Calculated properties

Formula & Symmetry & System & measured & Theory & Remark & Result \\
\hline
orthorhombic PdSn2 & Pnnm & - & PdSn2 (I41/acd): volume = 21.37 Å³/atom (diffraction) & MACE-MPA-0 (machine-learned potential) & - & V/N 23.1 Å³ per atom \\
monoclinic Y2PdGa2 & C2/m & (010) slab, 4.3 Å film & - & r²SCAN & - & mean nearest-neighbour (NN) spacing 2.683 Å; slab thickness d between the centres of the outermost atoms 2.698 Å; separation of the closest pair of atoms 2.453 Å \\
tetragonal CdIn2SnAs4 & I-42m & - & - & PET-MAD-S 1.6 (machine-learned potential) & - & bulk elastic modulus 54 GPa \\
orthorhombic MoIn15As16 & Fmm2 & - & - & HSEsol & - & mass density 5.69 g/cm3; ΔE vs. competing phases 90 meV per atom \\
zinc-blende GaAs & F-43m & B on As's site & GaAs (F-43m): defect level above the valence band = 78 meV (for B, acceptor, B on As site, 0/- transition), defect level above the valence band = 203 meV (for B, acceptor, B on As site, -/2- transition), defect level above the valence band = 78 meV (for B, double acceptor, first level, B on As site) & r2SCAN with HSE06 band edges & further charges may be stable & acceptor ionization energy (0/−) 0.03 eV; (0/−) defect level below the bottom of the conduction band 1.32 eV; (−/2−) defect level above the top of the valence band 0.12 eV; (−/2−) defect level below the bottom of the conduction band 1.23 eV \\
LaPtSb & F-43m & - & - & r2SCAN+rVV10 & - & electron effective mass 0.05 mₑ \\
orthorhombic MoNiRh & Imm2 & - & - & r²SCAN & - & C11 466 GPa; C12 220 GPa; C13 120 GPa; C22 363 GPa; C23 234 GPa; C33 481 GPa \\
orthorhombic rubidium tetrachlorozincate & Pnma & - & - & r2SCAN+rVV10 & - & maximum phonon frequency 328 cm⁻¹; frequency of the uppermost LO branch as q → 0 328 cm⁻¹ \\
WSiO4 & I41md & on the lattice of RuWO4 & - & MACE-MPA-0 (machine-learned potential) & - & lowest optical phonon frequency at Γ (imaginary shown as negative) -322.8 cm⁻¹ \\
tetragonal Y3AgAuIn & I4/mmm & - & - & SevenNet-0 (machine-learned potential) & - & formation energy per atom -0.59 eV per atom \\
MgCuAg & P4/nmm & - & - & r²SCAN & - & energy width ΔE of the hyperbolic window 0.00 eV; average imaginary part of the interband relative permittivity (800–2500 nm) 24 \\
cubic W3Pb & Pm-3n & on the lattice of W3Ge & - & r²SCAN & - & bulk elastic modulus 409 GPa \\
rhombohedral AgRhS2 & R-3m & - & - & r2SCAN shifted to the HSE06 gap & - & long-wavelength refractive index 3.17; electronic part of the relative permittivity (εel) 10.0; real refractive index (589 nm) 3.94; birefringence in the long-wavelength limit 0.009; birefringence Δn at 589 nm 0.431; absorption threshold for vertical transitions at α = 1 μm⁻¹ 2.15 eV \\
triclinic Ca4CrN4 & P-1 & - & - & r²SCAN & - & E above hull 45 meV per atom; cohesive energy 4.49 eV per atom; mass density 3.29 g/cm3 \\
orthorhombic BaPd2Sn & Pmmn & - & - & r2SCAN+rVV10 & - & mass density 7.66 g/cm3; ΔE vs. competing phases -17 meV per atom; cohesive energy 4.40 eV per atom; DOS at the Fermi level 0.64 per eV per atom \\
monoclinic Na3Cd2UO6 & C2/m & - & - & r2SCAN+U & - & site-projected magnetic moment of U 0.91 μ_B \\
Al3GaO6 & Pc & -2% uniaxial strain along [010] & - & r²SCAN & - & static k value 13.0 \\
orthorhombic Ti6Cd2Cu & Fmmm & - & - & MACE-MPA-0 (machine-learned potential) & doubtful: the cell and its end members may not have kept one structure & excess enthalpy over a mechanical mixture of I4/mmm Ti2Cd and I4/mmm Ti2Cu 38.90 meV per atom \\
tetragonal Fe3Rh4In & P4/mmm & - & - & r2SCAN+DMFT at 600 K with a fixed double counting, paramagnetic & - & band gap of the paramagnetic state from DMFT 0.0 eV; maximum root-mean-square z component of the instantaneous local moment in DMFT 3.06 μ_B; largest screened local moment along one axis from paramagnetic DMFT 2.90 μ_B \\
tetragonal FeNiPdPt & I-4m2 & - & - & r²SCAN & - & unscreened plasma energy of the conduction electrons 5.71 eV; lowest principal unscreened plasma frequency 5.59 eV; plasmonic quality factor −ε1/ε2 at 633 nm 0.30; opaque-surface solar absorptance α_sol 33 %; T_vis of a 10 nm film 14 %; energy width ΔE of the hyperbolic window 0.00 eV \\
orthorhombic HfTaNiSi3 & Amm2 & - & - & MACE-MPA-0 (machine-learned potential) & without LO-TO splitting & highest-frequency Γ mode without LO–TO splitting 338 cm⁻¹ \\
cubic Fe3Ga4Ge3 & Im-3m & double counting: fixed, bands: pbesol, kelvin: 600 & - & PBEsol+DMFT at 600 K with a fixed double counting, paramagnetic & - & band gap of the paramagnetic state from DMFT 0.0 eV; m*/m_band (DMFT) 2.16; coefficient of the T-linear electronic heat capacity per formula unit in DMFT 75.9 mJ/(mol K²); largest screened local moment along one axis from paramagnetic DMFT 0.89 μ_B; maximum root-mean-square z component of the instantaneous local moment in DMFT 1.86 μ_B \\
trigonal cesium scandium molybdate & P-3m1 & - & - & Boltzmann equation in the hybrid HSE06 & - & average phonon broadening relative to mode frequency at room temperature from the BTE with the HSE06 hybrid functional 24.11 % \\
tetragonal CrMo7 & P4/mmm & - & - & PET-OMat-S (machine-learned potential) & - & elastic constant C44 91.20 GPa; ν (Hill average) 0.307; vL (polycrystal) 6.268 km s⁻¹; S-wave velocity of the polycrystalline material 3.310 km s⁻¹; θD from elastic constants 443.8 K \\
tetragonal Hf5Re4Cu & P4/mmm & - & - & r²SCAN & - & V/N 17.4 Å³ per atom \\
tetragonal La2Pd4Al3Si & P-4m2 & - & - & r²SCAN & - & ⟨V_Bader⟩(La) 21.8 Å³; ⟨V_Bader⟩(Pd) 26.0 Å³; ⟨V_Bader⟩(Al) 9.7 Å³; ⟨V_Bader⟩(Si) 17.1 Å³ \\
orthorhombic BaGeSe2 & Pmc2_1 & - & - & r2SCAN+rVV10 and r2SCAN & - & longitudinal e_max 0.29 C m⁻²; largest longitudinal piezoelectric modulus d 4.6 pC/N; maximum shear piezoelectric charge constant 11.3 pC/N; magnitude of the hydrostatic piezoelectric strain constant 3.1 pC/N; maximum longitudinal piezoelectric voltage coefficient 26.5 mV m/N; highest electromechanical coupling constant K² (thickness mode) 0.6 % \\
monoclinic C5H6O6U & P2_1/c & - & - & r2SCAN+rVV10 & - & theoretical Eg^dir 2.90 eV; bandgap calculated with spin–orbit coupling (SOC) 2.58 eV \\
monoclinic La4S4TeSe & C2/m & - & - & PBEsol & - & formation energy per atom -2.01 eV per atom \\
tetragonal Ti2MoAu & P4/mmm & - & - & the bands' velocities (r2SCAN, with PBEsol's spin-orbit correction) & - & ωp (r2SCAN + SOC correction, if any) 4.08 eV \\
Sn2Si3Ge5 & R3m & +1.5% shear strain between [0001] and [1-100] & - & HSE06 & - & theoretical band gap 0.37 eV \\
monoclinic NaAgFeCl5 & C2/c & - & - & r2SCAN+U+rVV10 & - & average Bader charge of Na 0.88 e; average Bader charge of Ag 0.62 e; average Bader charge of Fe 1.60 e; average Bader charge of Cl -0.62 e \\